First-principles data

According to DFT-r2SCAN, BaHf2O5 (Cmmm) has a cell volume per atom of 14.1 Å^3/atom. At the DFT-r2SCAN level, Na3Br3(ClO2)2 (C2/m, no. 12) shows a cell volume per atom of 21.3 Å^3/atom. At the DFT-r2SCAN level, Cu2Re3Se6 (C2/c, no. 15) shows a cell volume per atom of 22.9 Å^3/atom. At the DFT-r2SCAN level, SrZrN2 (P63/mmc, no. 194) shows a cell volume per atom of 14.5 Å^3/atom. According to optB88-vdW, TiWRuAl (F-43m, no. 216) has a cell volume per atom of 15.0 Å^3/atom. According to r2SCAN+rVV10, ZrSnMo2S6 (P6322, no. 182) has a cell volume per atom of 20.8 Å^3/atom. At the DFT-PBEsol level, chalcopyrite ZnSnAs2 (I-42d) shows a cell volume per atom of 25.1 Å^3/atom. In the lab, ZnSnAs2 (I-42d) shows a volume of 25.04 Å³/atom (diffraction). According to rev-vdW-DF2, Li2MgF4 (Cmmm, no. 65) has a cell volume per atom of 10.4 Å^3/atom. At the DFT-r2SCAN level, In (I4/mmm) (at 0.5 GPa) shows a cell volume per atom of 26.0 Å^3/atom. In experiments on In (I4/mmm) at ambient pressure, the volume is 26.14 Å³/atom (diffraction). At the DFT-r2SCAN level, Pb2O(SO4) (C2/m) shows a cell volume per atom of 15.7 Å^3/atom. In the lab, it shows a volume of 15.39 Å³/atom (diffraction). At the DFT-PBEsol level, Nb4Fe3RuSb4 (P-43m) shows a cell volume per atom of 17.6 Å^3/atom. At the DFT-r2SCAN level, Hg2GeS4 (Pmn21, no. 31) shows a cell volume per atom of 24.9 Å^3/atom. At the DFT-r2SCAN level, BaZn2PF3 (P4mm, no. 99) shows a cell volume per atom of 17.4 Å^3/atom. According to DFT-r2SCAN, LuAsO4 (I41/amd, no. 141) has a cell volume per atom of 12.7 Å^3/atom. Experiment gives it a volume of 12.53 Å³/atom (diffraction). According to DFT-PBE, cubic BP ((110)-plane biaxial strain: -0.75%) has a cell volume per atom of 11.6 Å^3/atom. Measurements on unstrained BP (F-43m) find a volume of 11.77 Å³/atom (diffraction). At the DFT-r2SCAN level, Na7LiO4 (R3m) shows a cell volume per atom of 13.3 Å^3/atom.